In5PtBa [P4/mmm, No. 123] was studied in DFT-r2SCAN, where its width of the hyperbolic region equals 0.00 eV and its avg. Im ε_inter for λ from 800 to 2500 nm equals 40.
Ag2ScAlO4 [P2/m] was studied in DFT-r2SCAN, where its magnetic moment equals 0.0 μ_B/atom.
A Hf-for-In substitution in delafossite InAgO2 (on 1 of 7 sublattice sites) was studied in DFT-r2SCAN (remark: doubtful), where its avg. dopant–NN distance (6 neighbors) equals 2.105 Å.
Fe5Pt6Zn [C2/m] was studied in DFT-r2SCAN, where its calculated band gap in the presence of spin-orbit coupling equals 0.00 eV.
Within r2SCAN0, Pt2NaS3 [R-3m, No. 166] is found to have a calculated E_gap of 2.8 eV.
Within SevenNet-0 (machine-learned potential), Ni5CoPtRu [P4/mmm, No. 123] (remark: without LO-TO splitting) is found to have an ω_max(Γ) of 257 1/cm.
GaNi2SeS2 [P1, No. 1] was studied in DFT-r2SCAN, where its effective mass of holes in a direction inclined at 7° to [1−10] equals 1.1 m_e, its effective mass of holes in a direction inclined at 9° to [110] equals 2.2 m_e and its valence-band hole effective mass at an angle of 7° to the reciprocal axis c* equals 5.6 m_e.
Al4PdRhSc2 [Amm2, No. 38] was studied in DFT-r2SCAN, where its elastic constant C11 equals 150 GPa, its elastic constant C12 equals 102 GPa, its elastic constant C13 equals 78.9 GPa, its elastic constant C22 equals 191 GPa, its elastic constant C23 equals 79.1 GPa and its elastic constant C33 equals 178 GPa.
P-type conduction in Ga3Sr3Ge2SbO14 [P321, No. 150] was studied in HSE06 + SOC (remark: The holes are so heavy that they may hop rather than move in bands, which the calculation assumes), where its thermopower at 300 K for a doping level of 1e+18 cm⁻³ equals 781 μV K⁻¹, its thermopower at 300 K for a doping level of 1e+19 cm⁻³ equals 582 μV K⁻¹, its thermopower at 300 K for a doping level of 1e+20 cm⁻³ equals 384 μV K⁻¹ and its thermopower at 300 K for a doping level of 1e+21 cm⁻³ equals 185 μV K⁻¹.
Zn3GaO4 [I-42m] was studied in DFT-r2SCAN, where its Zn 3d PDOS at E_F (states/eV/Zn atom) equals 0.001, its Ga 4s PDOS at E_F (states/eV/Ga atom) equals 0.11, its Ga 4p PDOS at E_F (states/eV/Ga atom) equals 0.068 and its O 2p PDOS at E_F (states/eV/O atom) equals 0.047.
KLiN2H4S2O6 [P21] was studied in DFT-r2SCAN (remark: signs depend on the cell's orientation), where its nonlinear optical coefficient d14 equals -0.16 pm/V, its nonlinear optical coefficient d22 equals 0.15 pm/V, its nonlinear optical coefficient d16 equals -0.15 pm/V and its nonlinear optical coefficient d23 equals 0.09 pm/V.
Within DFT-HSE06, Cr3MnCs2F12 [R-3m, No. 166] is found to have a largest sphere-integrated Mn moment magnitude of 4.27 μ_B and a largest sphere-integrated Cr moment magnitude of 2.69 μ_B.
Within r2SCAN with HSE06's shift, amorphous Sb29Ge26Te45 (remark: a learned potential made the glass) is found to have a refractive index (1550 nm) of 5.346.
In the lab, unstrained Mn3Ge (hexagonal, breathing kagome, P63/mmc) shows an ordered moment of 2.2 μB (for Mn, 10 K, polarized neutron diffraction). Within LAK, hexagonal Mn3Ge [P63/mmc] (-0.75% uniaxial strain along [0001]) is found to have a density of states within about 0.2 eV of the Fermi energy of 0.651 states/eV per atom, a spin polarization near E_F of -37.38 % and a maximum site-projected spin moment of 3.618 μ_B.
CrTlP2O7 [P2_1/c, No. 14] was studied in r2SCAN+U, where its compression modulus equals 69 GPa.
Within r2SCAN with HSE06 band edges, molybdenum/AlGaSb2 (110) (remark: this method failed a lab check: a barrier's change between two contacts on one III–V crystal; this method failed a lab check: a barrier's change between two nitrides or other such compounds on Si or Ge) is found to have a Schottky barrier height for electrons of 0.306 eV and a Schottky barrier height for holes of 0.542 eV.
Within r2SCAN+rVV10, a 2D slab of MoWZrS6 [Cm, No. 8] (1-layer) is found to have a cleaving energy of 0.4 J/m².
Within DFT-r2SCAN, RhCdKF6 [Imma, No. 74] is found to have an electric field gradient V_zz at Rh of 6.23 ×10²¹ V/m² and an EFG asymmetry parameter η at the Rh site of 0.02.
Within r2SCAN+U, Cr8Fe3MgO16 [P-4m2, No. 115] is found to have a mean atomic volume of 11 Å3/atom.
Within MEAM (force field), Ni2FeMn3 [P4/mmm, No. 123] (+3% (110) biaxial strain) is found to have a lowest optical-branch frequency at the BZ center (negative for an imaginary mode) of 116.8 1/cm.
Within DFT-r2SCAN, Sc2SiSe [Cmcm, No. 63] is found to have a product of resistivity and electron mean free path along the least favourable axis of 45.0 ×10⁻¹⁶ Ω m².
PbK2Se2O8 [R-3m, No. 166] ((11-20) biaxial strain, ε_∥ = -2.4%, ε_⊥ = 0) was studied in DFT-r2SCAN, where its lowest optical-branch frequency at the BZ center (negative for an imaginary mode) equals 20.53 1/cm, its mean clamped-ion dielectric constant equals 3.160 and its polarization-averaged long-wavelength refractive index equals 1.778.
CdPuNa2Sb2 [Pmc2_1, No. 26] was studied in r2SCAN+rVV10, where its electric field gradient V_zz at Cd equals 5.70 ×10²¹ V/m² and its EFG asymmetry parameter η at the Cd site equals 0.84.
Within DFT-r2SCAN, Ag2BaBSe4 [I-42m, No. 121] is found to have a reflectance at 450 nm of 22 %, a reflectance at 550 nm of 15 %, a reflectance at 633 nm of 11 % and a reflectance at 650 nm of 11 %.